When SnSe (stannous selenide) [P2<sub>1</sub>/m, #11] is calculated with HSE06, the theoretical electronic band gap is 0.59 eV. When SnSe (orthorhombic (GeS-type, Pnma)) is measured, the band gap is 0.99 eV (single crystal, 20 K, x-polarised optical absorption).
When TlPHS<sub>3</sub> [C2/m, #12] is calculated with HSE06, the theoretical electronic band gap is 3.04 eV.
When IrSbSe<sub>4</sub> [C2/m, #12] is calculated with HSE06, the theoretical electronic band gap is 0.34 eV.
When CuNiCo4S8 [F-43m] is calculated with r²SCAN, the theoretical electronic band gap is 0.00 eV.
We ran HSE06 on alpha-plumbous oxide [P4/nmm, #129] and found that its theoretical electronic band gap is 1.91 eV. In experiments on it, the band gap is 1.96 eV (α, direct).
We ran HSE06 on ordered Mg<sub>0.2</sub>Hg<sub>0.8</sub>Te [I-4, #82] and found that its theoretical electronic band gap is 0.58 eV.
When Cd<sub>4</sub>PbS<sub>5</sub> [I4/mmm, #139] (on the lattice of PbCd4Se5) is calculated with EV93, the theoretical electronic band gap is 0.00 eV.
When CuV<sub>2</sub>O<sub>6</sub> (copper(II) metavanadate) [P-1, #2] (+1% uniaxial strain along [001]) is calculated with SCAN+rVV10, the theoretical electronic band gap is 1.75 eV.
We ran r2SCAN+rVV10 on NiZnY<sub>2</sub>Se<sub>5</sub> [P-4m2, #115] and found that its theoretical electronic band gap is 0.00 eV.
We ran HSE06 on C<sub>2</sub>H<sub>8</sub>I<sub>2</sub>N<sub>4</sub>S<sub>2</sub> [C2/c, #15] and found that its theoretical electronic band gap is 3.17 eV.
We ran HSE06 on BaCuMgTe3 [Cmcm] and found that its theoretical electronic band gap is 0.00 eV.
When Ag<sub>3</sub>SbS<sub>2</sub>Te<sub>2</sub> [C2, #5] is calculated with r²SCAN, the theoretical electronic band gap is 0.26 eV.
When Cu<sub>2</sub>Mg<sub>3</sub>Y [P6<sub>3</sub>/mmc, #194] is calculated with r²SCAN, the theoretical electronic band gap is 0.00 eV.
When InZnAgPd [F-43m, #216] is calculated with r²SCAN, the theoretical electronic band gap is 0.00 eV.
We ran r²SCAN on ReBa<sub>2</sub>O<sub>5</sub> [Pnma, #62] and found that its theoretical electronic band gap is 0.13 eV.
We ran HSE06 on α-Ni2P2O7 [P21/c] and found that its theoretical electronic band gap is 4.97 eV.
We ran HSE06 on FeMoGe [F-43m, #216] and found that its theoretical electronic band gap is 0.54 eV.
We ran HISS on Cu<sub>4</sub>Ti<sub>3</sub> [I4/mmm, #139] (+1% uniaxial strain along [001], other dimensions held) and found that its theoretical electronic band gap is 0.00 eV.
We ran HISS on SnMgP<sub>2</sub> [I-42d, #122] and found that its theoretical electronic band gap is 2.57 eV.
When CdAs2 [I4122] is calculated with r2SCANh, the theoretical electronic band gap is 1.09 eV. When it is measured, the band gap is 1.0 eV (tetragonal).
We ran HSE06 on MoVF<sub>6</sub> [R-3, #148] and found that its theoretical electronic band gap is 2.50 eV.
We ran PBEsol on AlGa<sub>5</sub>InAs<sub>7</sub> [R3m, #160] (remark: doubtful: the gap is so narrow that the bands may be crossed or inverted) and found that its theoretical electronic band gap is 0.13 eV.
We ran HSE06 on RuNb<sub>5</sub> [Cmmm, #65] and found that its theoretical electronic band gap is 0.00 eV.
We ran HSE06 on Sc<sub>2</sub>Se<sub>3</sub> (scandium sesquiselenide) [Fddd, #70] (+1.5% uniaxial strain along [001]) and found that its theoretical electronic band gap is 1.45 eV. Experiment gives unstrained Sc2Se3 (Fddd) a band gap of 2.13 eV.
We ran QSGW on CdBeO<sub>2</sub> [I-42d, #122] and found that its theoretical electronic band gap is 4.00 eV.
We ran LC-ωPBE on GaAlSrGe<sub>2</sub>O<sub>8</sub> [P3, #143] and found that its theoretical electronic band gap is 10.99 eV.
When OsTl<sub>2</sub>O<sub>5</sub> [P2<sub>1</sub>/c, #14] is calculated with HSE06, the theoretical electronic band gap is 1.46 eV.
When Ag<sub>2</sub>HgSiS<sub>4</sub> [I-42m, #121] is calculated with HSE06, the theoretical electronic band gap is 1.55 eV.
We ran r2SCAN+D3(BJ) on KClF<sub>6</sub> [R-3, #148] (+2.25% uniaxial strain along [11-20]) and found that its theoretical electronic band gap is 3.53 eV.
When UNa<sub>4</sub>O<sub>5</sub> [I4/m, #87] is calculated with r2SCAN+rVV10, the theoretical electronic band gap is 2.39 eV.
When SrMgP2O7 [P21/c] is calculated with r²SCAN, the theoretical electronic band gap is 6.26 eV.
When AgCeI<sub>6</sub> [P-1, #2] is calculated with HSE06, the theoretical electronic band gap is 0.47 eV.